DFT results

1. Sn₂K₂CsCl₇ (Imm2): r2SCAN+rVV10 volume 32.7 Å³/atom
2. K2NiF4-type dicalcium germanate: rigid-ion Morse (force field) volume 11.7 Å³/atom; vs observed: Ca2GeO4 (Pnma): volume = 14.46 Å³/atom (295 K, diffraction)
3. IrInS (Pmn2₁): r2SCAN volume 18.5 Å³/atom
4. CoPb₂TeO₆ (R3̄), uniaxial [0001] strain of +1.2%: PBEsol volume 12.8 Å³/atom; vs observed: unstrained CoPb2TeO6 (Fm-3m): volume = 12.82 Å³/atom (diffraction)
5. HfLa₂CaP₄ (P2/m): r2SCAN volume 24.1 Å³/atom
6. Sr6TeSe2S3 (C2/m): r2SCAN+rVV10 volume 29.8 Å³/atom
7. IrLa₃S₂ (I4/mmm): r2SCAN+rVV10 volume 25.9 Å³/atom
8. Mg₃Se₂Te (Imm2): WC volume 28.8 Å³/atom
9. PtCOI₂ (C2/c): r2SCAN+rVV10 volume 28.2 Å³/atom
10. BiSrRb (P4/nmm): MACE-MPA-0 (machine-learned potential) volume 46.9 Å³/atom
11. Sr8V6O19 (C2): r2SCAN+U volume 12.8 Å³/atom
12. K6O(AsO4)Cl (F-43m): r2SCAN volume 23.4 Å³/atom
13. Cu2GeS3 (Imm2): r2SCAN+rVV10 volume 18.1 Å³/atom
14. GaZn₂AgTe₄ (I4̄2m): PBEsol volume 28.8 Å³/atom
15. Al₄Ta₂C₅ (R3̄m): r2SCAN volume 11.2 Å³/atom
16. Al₄RhNi₃ (P4/mmm): r2SCAN volume 12.1 Å³/atom
17. ZnNi₄Zr (F4̄3m): r2SCAN volume 12.6 Å³/atom
18. Ti2Co4GaGe (R-3m): r2SCAN volume 12.2 Å³/atom
19. Ba4InSbO8 (Cmmm): r2SCAN volume 16.6 Å³/atom
20. Sr₂AgNaCl₆ (R3): r2SCAN+rVV10 volume 27.6 Å³/atom
21. SnNi₂ (Fd3̄m): HSE12s volume 13.6 Å³/atom
22. PbP₂O₆ (C2/m): LDA+U volume 14.1 Å³/atom; vs observed: PbP2O6 (P21/c): volume = 13.91 Å³/atom (diffraction)
23. Cu₄Sr₄SOSe₂F₄ (I4mm): SevenNet-l3i5 (machine-learned potential) volume 17.2 Å³/atom
24. W₂VCrO₈ (Cmmm): r2SCAN+U volume 10.8 Å³/atom